First-principles data

CsCuCl3 (cesium trichlorocuprate(II)) (C2/c) | r2SCAN+rVV10 | density: 3.83 g/cm³ | energy above competing phases: -24 meV/atom | cohesive energy: 3.25 eV/atom
Tl3AsO4 (thallium(I) arsenate) (Imm2) | HSE06 | calculated least direct gap: 3.52 eV | density: 7.52 g/cm³ | energy above competing phases: 47 meV/atom
KSnAs (potassium tin arsenide) (P63mc) | optB86b-vdW | formation energy: -0.44 eV per atom
BeAlB (beryllium aluminum boride) (F-43m) | r2SCAN+rVV10 | density: 2.57 g/cm³ | energy above competing phases: -31 meV/atom | cohesive energy: 4.73 eV/atom | states at Fermi level: 0.02 per eV per atom
PrIrCuGe2 (praseodymium iridium copper germanide) (P4/nmm) | PBE | formation energy: -0.63 eV per atom
Mg2PI (R-3m) | LDA | bulk modulus: 51 GPa
K2CoH5 (potassium cobalt hydride) (I4mm) | r2SCAN | net magnetic moment: 0.00 μB per atom
VNi2AlO6 (vanadium nickel aluminum oxide) (R3) | PBE | density: 5.106 g/cm³ | mean distance to the nearest neighbour: 1.864 Å | lattice constant a: 4.936 Å | lattice constant c: 13.47 Å | mean distance from the Ni site to its 6 nearest neighbours: 2.036 Å
BeZn2Se3 (beryllium zinc selenide) (I-4m2) | LDA | volume: 19.8 Å³ per atom
fluorite-type AuGa2 | CHGNet 0.3.0 (machine-learned potential) | lowest optical phonon at the zone centre (negative if imaginary): 70.33 cm⁻¹
Hf2Ge (hafnium germanide) (I4/mcm), +1.5% (001) biaxial strain | SevenNet-l3i5 (machine-learned potential) | energy relative to the unstrained cell: 6.729 meV/atom | mean in-plane stress, positive in tension: 3.655 GPa
Ag9Au7S8 (silver gold sulfide) (R-3m) | HSE06 | calculated band gap: 1.77 eV
CuIn2TiO6 (copper indium titanium oxide) (P21/c) | r2SCAN+U | formation energy: -2.05 eV per atom
Pt (platinum), +1.2% (001) biaxial strain | PBEsol | volume: 15.1 Å³ per atom [experiment: unstrained Pt (Fm-3m): volume 15.09 Å³/atom (diffraction)]
La3GaO6 (lanthanum gallium oxide) (Cmc21) | HSE06 | calculated least direct gap: 5.65 eV | density: 6.15 g/cm³ | energy above competing phases: 2 meV/atom
Th2PuO6 (thorium plutonium oxide) (P-3m1) | r2SCAN | formation energy: -3.98 eV per atom